Calculated properties

crystal	space group	system	method	remark	result	measured
CaMn₂O₁₂Si₄	P1, triclinic	-	r2SCAN+U	-	bulk-to-shear modulus ratio 2.13; speed of sound (longitudinal) 7.17 km/s; v_t 3.85 km/s; average sound velocity 4.30 km/s; Debye temp. 570 K; κ_min 1.6 W m-1 K-1	-
intermetallic Ba₄AgZn₃	Pmm2, orthorhombic	(001) surface, Ba termination above Zn, Zn, Ba, Ba and Zn	r2SCAN meta-GGA	-	work function φ 1.97 eV	-
copper cadmium aluminum sulfide (CuCdAlS₃)	Cm, monoclinic	-	SCAN	-	calculated E_gap 1.05 eV	-
magnesium molybdate (MgMoO₄)	Cmcm, orthorhombic	-	HSE06+BSE	-	binding energy E_b of the lowest-energy direct exciton 2.147 eV; E_opt (first bright exciton) 3.773 eV; n_BSE(589 nm) 1.937	MgMoO4 (C2/m): refractive index 1.82 (powder, at 589 nm, least principal value, grain immersion in white light)
magnesium zinc selenide (Mg₃ZnSe₄)	P4̄3m, cubic	Al_Mg	HSE06 hybrid DFT	-	charge-state transition level (1+/0) referenced to the VBM 3.20 eV; charge-state transition level (1+/0) under the CBM 0.05 eV	-
DyV6Sn6	P6/mmm	-	r2SCAN meta-GGA	metallic, and in good metals electrons carry most of the heat	bulk-to-shear modulus ratio 1.46; speed of sound (longitudinal) 5.49 km/s; v_t 3.28 km/s; average sound velocity 3.63 km/s; Debye temp. 410 K; κ_min 0.96 W m-1 K-1	-
Pm3̄m TmMg(100)/Fd3̄m ZnAl₂O₄(100) Schottky contact	-	-	r2SCAN+rVV10 with HSE06 band edges	this method failed a lab check: a barrier's change between two metals on one substrate; 4f levels left out	n-type SBH 1.87 eV; p-type SBH 4.17 eV	-
CSi₉Sn₄	Cm, monoclinic	-0.8% [001] uniaxial strain	r2SCAN meta-GGA	-	cell volume per atom 21.6 Å^3/atom	-
indium gallium tungsten oxide (InGaWO₆)	P3̄1c, trigonal	-	r2SCAN meta-GGA	-	elastic constant C33 216.4 GPa; elastic constant C44 72.35 GPa; Poisson's ratio ν_H in the Hill approximation 0.313; longitudinal wave velocity of the polycrystalline aggregate 6.153 km/s; polycrystalline transverse sound velocity 3.211 km/s; Debye characteristic temperature from elastic data 474.6 K	-
silver zirconium bromide (Ag₃ZrBr₇)	Cm, monoclinic	-	r2SCAN+rVV10	-	hull distance 49 meV per atom; cohesive energy per atom 3.26 eV/atom; D_calc 5.00 g/cm^3	-
glassy Si₀.₇Ta₀.₃O₁.₅₉N₀.₃₇₃	-	-	r2SCAN meta-GGA	a learned potential made the glass	E_form -2.478 eV/atom	-
yttrium magnesium cobalt oxide (Y₂MgCoO₆)	P2₁/c, monoclinic	-	HSE06 hybrid DFT	-	calculated E_g^dir 2.87 eV	-
BiLaOSe₂	P4/nmm, tetragonal	conduction-band electrons	r2SCAN+SOC	The undoped crystal's own electrons and holes change the coefficient by 10 μV/K or more up to 10¹⁹ per cm³ at 600 K and up to 10¹⁹ at 900 K, and the second set's often at heavier doping and lower temperature too. Those values hang on the gap, and on giving electrons and holes the same relaxation time. r2SCAN usually makes a gap too narrow. HSE06 gives these bands a gap of 0.44 eV	largest ratio of power factor to scattering time at 300 K 13 ×10¹⁰ W/(m K² s); largest ratio of power factor to scattering time at 600 K 25 ×10¹⁰ W/(m K² s); largest ratio of power factor to scattering time at 900 K 38 ×10¹⁰ W/(m K² s)	-
potassium lithium niobium oxide (KLi₄NbO₅)	P1̄, triclinic	-	r2SCAN meta-GGA	-	ε(0) 11.5	-
boron monoarsenide (BAs)	-	diffusion of interstitial K, zinc-blende, q=+1	HSE06 hybrid DFT	this method missed its lab check	3D migration barrier 1.36 eV	-
intermetallic Hf₄Co₃Ni	R3̄m, rhombohedral	-	r2SCAN+SOC	-	orbital moment per Ni atom (M ∥ c) 0.052 μ_B; m_orb(Ni) for M ∥ a 0.048 μ_B	-
intermetallic Ag₂InGa	P4/mmm, tetragonal	-	rVV10	doubtful: it relaxed to a cell whose proportions differ from the given one's by over 8%	density of states within about 0.2 eV of the Fermi energy 0.386 states/eV per atom; average electron speed at the Fermi level 10.39 10⁵ m/s	-
antiperovskite InLa₃N	Pm3̄m, cubic	(111) surface, La₃In termination above N and, on the other side, N termination above La₃In	r2SCAN+rVV10	-	mean surface excess energy per unit area 1.25 J m⁻²; mean surface stress (f_xx + f_yy)/2 (tension positive) 0.6 N/m	-
glassy Si₀.₄₅Al₀.₃₄Y₀.₂₁O₁.₄₃₂N₀.₁₉₅	-	-	HSE06 hybrid DFT	a learned potential made the glass	calculated bandgap with tail states 4.760 eV	-
strontium indium phosphide (SrIn₂P₂)	P6₃/mmc, hexagonal	-	r2SCAN+SOC	The undoped crystal's own electrons and holes change the coefficient by 10 μV/K or more up to 10¹⁸ per cm³ at 900 K, and the second set's often at heavier doping and lower temperature too. Those values hang on the gap, and on giving electrons and holes the same relaxation time. r2SCAN usually makes a gap too narrow. HSE06 gives these bands a gap of 1.03 eV	S_undoped(600 K) with DOS scattering -364 μV K⁻¹	-
intermetallic NaIr₂Ga₂	P4/mbm, tetragonal	-	r2SCAN meta-GGA	-	intraband plasma frequency 4.09 eV; r.m.s. Fermi speed 6.83 ×10⁵ m/s; electrical resistivity times electron MFP 20.8 ×10⁻¹⁶ Ω m²; ħω_p,min 3.95 eV; plasma frequency along the direction where it is highest 4.36 eV; ρλ product along the best axis 16.8 ×10⁻¹⁶ Ω m²	-
intermetallic Mg₃NiRu₂Sn₃	P6̄2m, hexagonal	-	r2SCAN meta-GGA	-	λ at the reflectance dip 520 nm; reflectivity at the dip 38 %	-
magnesium chromium selenide (MgCrSe₂)	P4/mmm, tetragonal	-	r2SCAN meta-GGA	-	per-axis rms displacement of Mg atoms from equilibrium at 0 K 0.060 angstrom; per-axis rms displacement of Cr atoms from equilibrium at 0 K 0.049 angstrom; per-axis rms displacement of Se atoms from equilibrium at 0 K 0.043 angstrom	-
BrH₄K₅	Immm, orthorhombic	-	r2SCAN meta-GGA	-	directional harmonic mean hole mass ⟨1/m_h*⟩⁻¹ 3.188 m₀	-
NaH3Se2O6	P21/c	-	r2SCAN meta-GGA	-	band gap pressure coefficient -37.8 meV/GPa; calculated band-gap deformation potential dE_g/d ln V 0.74 eV; calculated derivative of the smallest direct gap with respect to ln V 0.08 eV; incompressibility K 19.5 GPa	-
CaAl2Si2-type As₂BaCd₂	P3̄m1, trigonal	C_As	r2SCAN+rVV10 with HSE06 band edges	-	charge-state transition level (0/1-) referenced to the VBM 0.01 eV; charge-state transition level (0/1-) under the CBM 0.97 eV	-
BCo₂LaP	I4mm, tetragonal	B_P⁰, calculated in a cell of 25 atoms	r2SCAN-L	-	density of states within about 0.4 eV of the Fermi energy 0.611 states/eV per atom	-
C₃H₉HgI₃S	P2₁/c, monoclinic	-	r2SCAN+rVV10	-	5p orbital population per I atom (occupied states) 5.5; occupied I 5p band centre relative to the VBM -0.84 eV	-
intermetallic NiPt₄Al	Cmmm, orthorhombic	-	r2SCAN meta-GGA	-	logarithmic volume derivative of the magnetic moment 0.89; incompressibility K 238 GPa	-
stishovite (silicon(IV) oxide)	-	Oᵢ⁰, oxygen-rich, 24 atoms/cell	r2SCAN meta-GGA	-	formation energy E_f 5.88 eV	-
thallium yttrium uranium sulfide (Tl₂YUS₄)	P2/m, monoclinic	-	r2SCAN+rVV10	-	cell volume per atom 26.4 Å^3/atom	-
AgOPrSe	P4/nmm, tetragonal	-	r2SCAN meta-GGA	-	mean Bader effective charge Q_B of Ag 0.25 e; mean Bader effective charge Q_B of Pr 2.12 e; mean Bader effective charge Q_B of O -1.39 e; mean Bader effective charge Q_B of Se -0.98 e	-